First-principles data

[r²SCAN] O60Sr20Ti20 glass, oxygen-site vacancy (V_O), site-averaged, EF at the VBM, chemical potential referenced to molecular O2 (remark: the same calculation in HSE06 failed its lab check; a learned potential made the glass): ΔEf (charge state +2) = -0.74 eV, ΔEf (charge state +1) = 2.26 eV, ΔEf (charge state 0) = 5.52 eV
[r²SCAN+rVV10] ScSe3 in Cmcm: mean atoms-in-molecules (AIM) basin volume for Sc = 10.8 Å³, mean atoms-in-molecules (AIM) basin volume for Se = 24.5 Å³
[r²SCAN] Eu2B2O5 in P21/c, (001) surface: specific surface energy = 0.38 J/m2
[HSE06+SOC] CaMg2CrN4 in Pmn21, holes: Seebeck coefficient (1e+18 cm⁻³ doping, 900 K) = 826 μV K⁻¹, Seebeck coefficient (1e+19 cm⁻³ doping, 900 K) = 628 μV K⁻¹, Seebeck coefficient (1e+20 cm⁻³ doping, 900 K) = 430 μV K⁻¹, Seebeck coefficient (1e+21 cm⁻³ doping, 900 K) = 234 μV K⁻¹
[r²SCAN] intermetallic LaYZn2Ga2 in P3m1, no. 156: real permittivity ε′ at 633 nm = -3.8, ε2 at 633 nm = 18
[r²SCAN+DMFT at 600 K with a fixed double counting] Co6NiGe in Fm-3m, double counting: fixed, bands: r2scan, kelvin: 600: smaller of the magnetic-ion shares of the valence and conduction band edge states in DMFT, taken as 0 when no gap exists or a wide band sets it = 0.00 %
[PBEsol] copper niobium oxide CuNbO3 in C2/m, no. 12, +4.5% strain applied along the [100] axis: atomic volume = 14.2 Å3/atom [experiment: unstrained CuNbO3 (C2/m): volume = 13.54 Å³/atom (diffraction)]
[r²SCAN] TiTaRe2 in P4/mmm, (111) surface: specific surface energy = 3.26 J/m2